{"formula": "monoclinic Na2AcPuTe4", "sg": "P2/m, No. 10", "xc": "r2SCAN+rVV10", "magnetic moment [Bohr magnetons per atom]": 0.6}
{"formula": "CaAu5 on GaN(000-1)", "xc": "r2SCAN with HSE06 band edges", "remark": "this method failed its lab check", "φ_Bn [eV]": 0.74, "φ_Bp [eV]": 2.42}
{"formula": "monoclinic GdInI6", "sg": "C2, No. 5", "xc": "r2SCAN+rVV10", "distance to the convex hull [meV/atom]": 16, "cohesive energy [eV per atom]": 3.04, "ρ_calc [g/cm3]": 5.20, "ΔH_f (incl. SOC) [eV per atom]": -1.075}
{"formula": "BaLaBiNiO6", "sg": "P1", "xc": "r2SCAN+U", "high-frequency edge of the phonon DOS [cm-1]": 617, "maximum ω_LO(Γ) [cm-1]": 603, "average phonon frequency [cm-1]": 276, "Debye temperature from the first moment of the phonon density of states [K]": 530, "largest phonon band gap [cm-1]": 17, "zero-point energy [meV/atom]": 51.4}
{"formula": "cubic Cs2LiSbCl6", "sg": "Fm-3m, No. 225", "xc": "PBEsol", "lowest zone-center optical phonon frequency (negative if imaginary) [cm-1]": 38.05}
{"formula": "tetragonal MgCdZn2Se4", "sg": "I-42m, No. 121", "case": "Zn antisite on the Mg site, in the growth limit that most favours this defect", "xc": "r2SCAN+rVV10 with HSE06 band edges", "formation energy (charge +2, Fermi level at VBM) [eV]": 0.73, "formation energy (charge 0, Fermi level at VBM) [eV]": -0.06}
{"formula": "PrLuO3 perovskite", "case": "300 K", "xc": "r²SCAN", "median heat-carrier MFP [nm]": 34, "κ-weighted median phonon speed [km s⁻¹]": 2.7, "median relaxation time of heat-carrying phonons [ps]": 9.8}
{"formula": "tetragonal K4CdV5O15Cl", "sg": "P4, No. 75", "xc": "r²SCAN", "atomic volume [Å³ per atom]": 17, "measured": "volume = 16.97 Å³/atom (diffraction)"}
{"formula": "tetragonal LiNiNbO4(100)", "sg": "P4322, No. 95", "case": "on: cation", "xc": "r2SCAN+U", "remark": "with the H2O split", "E_ad of H2O on a metal(loid) cation [eV]": -1.23, "E_ads(CO) − E_ads(H2O) on a metal or metalloid ion [eV]": 0.68}
{"formula": "tetragonal Rb2AuPuO6", "sg": "I4/mmm, No. 139", "xc": "r2SCAN+U", "minimum Pu–O interatomic distance [angstrom]": 1.82, "minimum Au–O interatomic distance [angstrom]": 1.98, "minimum Rb–O interatomic distance [angstrom]": 2.95}
{"formula": "LiFe(PO4)(OH)", "sg": "P-1", "xc": "r2SCAN+U", "ΔE_f [eV per atom]": -2.1}
{"formula": "monoclinic Si2SeS3", "sg": "Cm, No. 8", "xc": "r2SCAN+rVV10", "high-frequency edge of the phonon DOS [cm-1]": 617, "maximum ω_LO(Γ) [cm-1]": 606, "average phonon frequency [cm-1]": 281, "Debye temperature from the first moment of the phonon density of states [K]": 540, "largest phonon band gap [cm-1]": 31, "zero-point energy [meV/atom]": 52.4}
{"formula": "Ge3Si3C2", "sg": "Pmm2", "xc": "SevenNet-0 (machine-learned potential)", "remark": "doubtful: it relaxed to a cell whose proportions differ from the given one's by over 8%; without LO-TO splitting", "top zone-centre optical mode [cm-1]": 684}
{"formula": "rhombohedral La2Ru2Zn15", "sg": "R-3m, No. 166", "xc": "r²SCAN", "interband part of Im ε(ω) at a photon energy of 3 eV": 12, "interband part of Im ε(ω) at a photon energy of 5 eV": 9.4}
{"formula": "rhombohedral RbLi2Sb", "sg": "R3m, No. 160", "xc": "PBEsol", "remark": "without LO-TO splitting", "top zone-centre optical mode [cm-1]": 393}
{"formula": "rhombohedral KVF6 (potassium hexafluorovanadate(V))", "sg": "R-3, No. 148", "xc": "r2SCAN+SOC", "VB spin splitting [meV]": 0.00, "valence-band spin-splitting strength α_v [eV Å]": 0.00, "conduction-band spin splitting [meV]": 0.00, "conduction band spin splitting parameter α_c [eV Å]": 0.00}
{"formula": "monoclinic LiMnF4", "sg": "P21/c, No. 14", "xc": "r2SCAN+U", "magnetic Curie temperature [K]": 5.7, "mean-field critical temperature [K]": 8.9, "Θ_CW [K]": 8.9, "bandwidth of spin-wave excitations [meV]": 2.1, "quadratic spin-wave dispersion coefficient [meV Å²]": 2.3, "exchange stiffness [pJ/m]": 0.06, "measured": "Curie-Weiss temperature = -10 K (approximate value, sample not quite pure)"}
{"formula": "cubic Cr4GeS8", "sg": "F-43m, No. 216", "xc": "HSE06", "high-frequency dielectric constant": 8.17, "n": 2.86, "birefringence magnitude": 0.000, "sub-bandgap reflectance": 0.232, "α_e [Å³ per formula unit]": 40.4}
{"formula": "β-zinc diphosphide(001)", "case": "top layer ZnP, then ZnP and P, from the bulk band edges", "xc": "HSE06", "E_vac − E_VBM [eV]": 5.1}
{"formula": "delta-germanium disulfide", "case": "As-on-Ge substitution", "xc": "r2SCAN+rVV10 with HSE06 band edges", "(+1/0) defect level above the top of the valence band [eV]": 1.71, "(+1/0) defect level below the bottom of the conduction band [eV]": 1.65, "(0/−1) defect level above the top of the valence band [eV]": 2.07, "(0/−1) defect level below the bottom of the conduction band [eV]": 1.28}
{"formula": "orthorhombic Pd5Au2O8", "sg": "Immm, No. 71", "xc": "r²SCAN", "ρ_calc [g/cm3]": 9.01, "energy relative to competing phases [meV/atom]": 13, "cohesive energy [eV per atom]": 3.76, "density of states at the Fermi level [per eV per atom]": 0.12}
{"formula": "hexagonal Mn4GeC2As", "sg": "P-6m2, No. 187", "xc": "r²SCAN", "interband part of Im ε(ω) at a photon energy of 0.5 eV": 41, "interband part of Im ε(ω) at a photon energy of 0.75 eV": 46, "interband part of Im ε(ω) at a photon energy of 1 eV": 37, "interband part of Im ε(ω) at a photon energy of 1.25 eV": 35, "interband part of Im ε(ω) at a photon energy of 1.5 eV": 29, "interband part of Im ε(ω) at a photon energy of 2 eV": 22}
{"formula": "CuAu-ordered InGaSb2", "sg": "P-4m2", "case": "1 + 1 superlattice", "xc": "PET-OMAD-S+D3(BJ) (machine-learned potential)", "atomic volume [Å³ per atom]": 30}
{"formula": "monoclinic SrPbCdO2Cl2", "sg": "Cm, No. 8", "xc": "r²SCAN", "distance to the convex hull [meV/atom]": 15, "cohesive energy [eV per atom]": 3.93, "ρ_calc [g/cm3]": 5.59, "ΔH_f (incl. SOC) [eV per atom]": -1.894}
{"formula": "monoclinic Li3BaP2", "sg": "C2/m, No. 12", "xc": "r²SCAN", "mean Bader charge on lithium atoms [e]": 0.86, "mean Bader charge on barium atoms [e]": 1.27, "mean Bader charge on phosphorus atoms [e]": -1.92}
{"formula": "triclinic LiBaNpF8", "sg": "P1, No. 1", "xc": "r2SCAN+U", "distance to the convex hull [meV/atom]": 9, "ρ_calc [g/cm3]": 5.14}
{"formula": "tetragonal Ca4GeSe5(110)", "sg": "I4, No. 79", "case": "top layer CaSe, then CaSe, CaSe and CaSe, from the bulk band edges", "xc": "HSE06", "E_vac − E_VBM [eV]": 4.9}
{"formula": "tetragonal LaCoGa5", "sg": "P4/mmm, No. 123", "xc": "PBEsol", "lowest zone-center optical phonon frequency (negative if imaginary) [cm-1]": 62.09}
{"formula": "Na2TcCl2F4", "sg": "C2/m", "xc": "r²SCAN", "m_h* along b [m₀]": 1.4, "effective mass of holes at 17° to the ab-plane normal [m₀]": 2.2}
{"formula": "CsRbH2S2", "sg": "Pm", "case": "+1.5% biaxial strain in the (100) plane", "xc": "PBEsol", "lowest zone-center optical phonon frequency (negative if imaginary) [cm-1]": 24.65}
{"formula": "C10H10Cl6OZr", "sg": "P-1", "xc": "r2SCAN+rVV10", "zz component of the Zr electric-field-gradient tensor in its principal axis system [×10²¹ V/m²]": -7.40, "asymmetry parameter η of the Zr EFG tensor": 0.49, "magnitude of C_Q(Zr) [MHz]": 31.5, "highest Zr NQR frequency [MHz]": 9.05, "zz component of the O electric-field-gradient tensor in its principal axis system [×10²¹ V/m²]": -13.3, "asymmetry parameter η of the O EFG tensor": 0.60}
{"formula": "tetragonal HfTiO4 (hafnium titanate)", "sg": "I-4m2, No. 119", "xc": "r²SCAN", "zz component of the Hf electric-field-gradient tensor in its principal axis system [×10²¹ V/m²]": 11.4, "asymmetry parameter η of the Hf EFG tensor": 0.00, "magnitude of C_Q(Hf) [MHz]": 925, "highest Hf NQR frequency [MHz]": 198, "zz component of the Ti electric-field-gradient tensor in its principal axis system [×10²¹ V/m²]": -0.75, "asymmetry parameter η of the Ti EFG tensor": 0.00}